Computed values

PET-OMAD-S (machine-learned potential) predicts that In2AlN3 (space group I-4m2) has a mean κ$_{lat}$ (T = 300 K) of 69.73 W/(m K), a lattice thermal conductivity perpendicular to the c axis at 300 K of 80.24 W/(m K) and an average κ$_{L}$ at 300 K (isotopically pure) of 70.27 W/(m K).
r2SCAN predicts that ThCoB4 (space group Cmmm) has a volumetric mass density of 8.73 g/cm3, a cohesive energy (E$_{coh}$) of 6.41 eV/atom and an electronic density of states at the Fermi level N(E$_{F}$) of 0.16 per eV per atom.
BLYP predicts that Li substituting for Mg (site 1 of 3) in Mg7Ti (space group P-6m2) (1 in 21) has a N(E) within ~0.4 eV of E$_{F}$ of 0.704 states/eV per atom, an electron spin polarization in an energy window around E$_{F}$ of 13.94 % and a maximum site-projected spin moment of 1.438 μ_B.
In experiments on YZn (Pm-3m), the volume is 22.56 Å³/atom (diffraction). PET-OMAD-S (machine-learned potential) gives B2 YZn a volume of 22 Å³ per atom.
LDA gives Y$_{3}$Au$_{2}$ (space group P4/mbm, no. 127) a volumetric mass density of 9.30 g/cm3 and an electronic density of states at the Fermi level N(E$_{F}$) of 1.10 per eV per atom.
PBEsol predicts that NbRuPtTi (space group P4mm) has an average Fermi velocity of 3.495 10⁵ m/s, a Hill shear modulus of 80.16 GPa, a Hill Young's modulus E$_{H}$ of 215.8 GPa, an elastic stiffness constant C$_{11}$ of 358.7 GPa, an elastic stiffness constant C$_{12}$ of 144.9 GPa and an elastic stiffness constant C$_{13}$ of 189.6 GPa.
optB86b-vdW gives niobium oxide dibromide (NbOBr$_{2}$) (space group C2, no. 5) a volumetric mass density of 4.87 g/cm3.
phonons alone in r2SCAN, at 300 K predicts that Sr$_{3}$Al$_{2}$Si$_{2}$ (space group Immm, no. 71) has a r2SCAN electron mean free path at 300 K of 8.5 nm.
When ScCuS2 (P3m1) is measured, the band gap is 2.05 eV (powder, diffuse reflection spectroscopy). B3LYP gives ScCuS2 (space group P3m1) a calculated energy band gap of 2.1 eV.
Experiment gives ZnS (F-43m) a band gap of 3.68 eV (cubic, 298 K). rSCAN gives zinc-blende ZnS a calculated smallest valence-to-conduction band gap at the same k-point of 2.706 eV.
HSE06 gives Lu$_{2}$Cu$_{2}$HgSe$_{5}$ (space group R3m, no. 160) a calculated smallest valence-to-conduction band separation at the same k-point of 1.42 eV, a volumetric mass density of 7.38 g/cm3 and an E$_{hull}$ (compound itself excluded from the hull) of 27 meV atom⁻¹.
r2SCAN predicts that Mg$_{5}$BeSb$_{2}$N$_{2}$ (space group P4/mmm, no. 123) has a total magnetic moment per atom of 0.0 Bohr magnetons per atom.
PBEsol+DMFT at 600 K with a fixed double counting, paramagnetic predicts that anti-PbO-type cobalt(II) sulfide (double counting: fixed, kelvin: 600) has a paramagnetic DMFT band gap of 0.0 eV, a DMFT mass enhancement 1/Z of 1.5, an electronic specific heat coefficient γ per formula unit from dynamical mean-field theory of 9.6 mJ/(mol K²), a maximum single-axis long-lived local moment of the paramagnetic phase from DMFT of 0.3 μ_B and a maximum instantaneous local moment along a single axis (DMFT) of 1.51 μ_B.
Measurements on AlAs (F-43m) find a volume of 22.67 Å³/atom (diffraction). PBE gives zinc-blende aluminum arsenide (space group F$\bar{4}$3m, no. 216) a volume of 24 Å³ per atom.
r2SCAN with independent particles and HSE06's gap, at 589 nm predicts that Ba$_{3}$ZnMoO$_{7}$ (space group Cmcm, no. 63) has a birefringence at 589 nm (if below the direct band gap) of 0.001 and a refractive index at 589 nm (for photon energies below the direct gap) of 2.25.
LDA predicts that InGaAlP3 (space group Imm2) has a m$_{e}$* of 0.11 m_0.